First-principles data

Task: estimate the r2SCAN+rVV10 result for SrNaCsCl4 [P21/m].
Answer: electron effective mass 0.47 mₑ

Q: What does r²SCAN give for Na3Ag3HgCl8 [R-3m]?
A: The mh (∥ ab) is 5.3 mₑ and the m*h,∥c is 2.6 mₑ.

Task: estimate the r²SCAN result for AgPdLa [P-62m].
Answer: Pd–Ag nearest-neighbor distance 2.78 Å and La–Pd nearest-neighbor distance 3.05 Å

Task: estimate the r2SCAN with HSE06 band edges result for interstitial H in Sr2Bi2O2Se3 [C2/m] (in the growth that favours it most).
Answer: defect formation energy with EF halfway between the VBM and CBM 0.82 eV

Task: estimate the r²SCAN result for Y2AsBr2 [R-3m].
Answer: magnetic moment per atom 0.00 μ_B/atom

Task: estimate the PET-MAD-S 1.6 (machine-learned potential) result for Ir2TaMg [Pmmm].
Answer: wavenumber of the lowest-lying optical phonon at the Brillouin zone centre (negative if imaginary) 91.85 cm⁻¹

Task: estimate the r²SCAN result for the (203) face of ordered Hf0.5Zr2.5N4 [Cm] (remark: may be polar).
Answer: γ_surf 1.76 J m⁻²

Task: estimate the r²SCAN result for In4N3P [Cm].
Answer: theoretical density 6.197 g cm⁻³, nearest-neighbor distance averaged over all atoms 2.212 Å, a 12.29 Å, unit cell dimension b 3.686 Å, lattice parameter c 6.400 Å and β (conventional cell) 100.3 °

Task: estimate the HSE06 result for the complex formed by substitutional Cd on the Ga site and substitutional Te on the P site in zinc-blende gallium phosphide [F-43m].
Answer: binding energy (> 0 is attractive) for Cd(Ga)[-] + Te(P)[+] ⇌ (Cd(Ga)–Te(P))[0] 0.49 eV

Task: estimate the r2SCAN+rVV10 shifted to the HSE06 gap result for AuCs3F2 [Pmc21].
Answer: na(589 nm) 2.11, refractive index for 589 nm light polarised parallel to the b-axis 1.96 and index of refraction for c-polarized light (589 nm) 1.94

Q: What does r2SCAN+SOC give for HgNaRb2F6 [I4/mmm]?
A: The magnetization due to electron spin is 0.07 T.

Task: estimate the DD-RSH-CAM result for interstitial H in Li2Mg2(SO4)3 [Pbcn].
Answer: charge-state transition level (-/+) referenced to the VBM 6.82 eV and charge-state transition level (-/+) under the CBM 4.23 eV

Task: estimate the r²SCAN result for Al4AuNiSr2 [Amm2] ((001) plane strained biaxially by -3%).
Answer: density of electronic states g(E) within roughly 0.2 eV on either side of the Fermi level 0.448 states/eV per atom and mean in-plane stress (negative in compression) -5.029 GPa

Q: What does r2SCAN+rVV10 give for ordered Ba0.5Ca0.5InI3 [R3]?
A: The occupation n_5p per Ba atom is 6.0, the Ba 5p-band center vs. VBM (occupied states) is -13.22 eV, the occupation n_5s per In atom is 2.0, the In 5s-band center vs. VBM (occupied states) is -2.77 eV, the occupation n_5p per In atom is 1.0 and the occupation n_5p per I atom is 5.6.

Q: What does r²SCAN give for Ni4Ti3Mg [R-3m]?
A: The L* is 73, the a* is -3, the b* is -5 and the colour coordinate C* (CIELAB) is 6.

Q: What does HSE06 give for In2C [P63/mmc] (remark: doubtful)?
A: The calculated band gap is 0.21 eV.

Q: What does r2SCAN with HSE06 band edges give for substitutional La on the Ba site in rhombohedral barium titanate (remark: further charges may be stable)?
A: The unpaired electron number in the q = +1 state is 0.00 and the unpaired electron number in the q = 0 state is 1.

Task: estimate the r²SCAN result for Fe6Ni5Zn [Cmmm].
Answer: (ρλ)_max (worst transport axis) 12.1 ×10⁻¹⁶ Ω m² and spin polarisation of the current 57 %

Task: estimate the r²SCAN result for ZrFe3Zn9 [C2/m].
Answer: E_form -0.07 eV atom⁻¹

Task: estimate the HISS+SOC result for a 2D sheet of 4Hb-tantalum disulfide [P63/mmc] (layer number N = 1).
Answer: calculated band gap 0.00 eV

Task: estimate the r²SCAN result for IrFe4 [I4/m].
Answer: (ρλ)_max (worst transport axis) 13.4 ×10⁻¹⁶ Ω m² and spin polarisation of the current 40 %

Task: estimate the r2SCAN+rVV10 result for Fd-3m LiGa(111) on Fm-3m TaN(100), fit 2.
Answer: W_sep 1.49 J m⁻², closest atomic contact across the interface 1.88 Å and work function of LiGa minus that of TaN -0.0349 eV

Q: What does PET-OMAD-S (machine-learned potential) give for TiPt [R-3m]?
A: The mean atomic volume is 15.2 Å3/atom.
Measurements on TiPt (Pm-3m) find a volume of 16.26 Å³/atom (diffraction).

Q: What does r2SCAN+rVV10 give for ordered InTe0.5Se0.5 [P-6m2]?
A: The mh (∥ ab) is 1.3 mₑ and the m*h,∥c is 0.090 mₑ.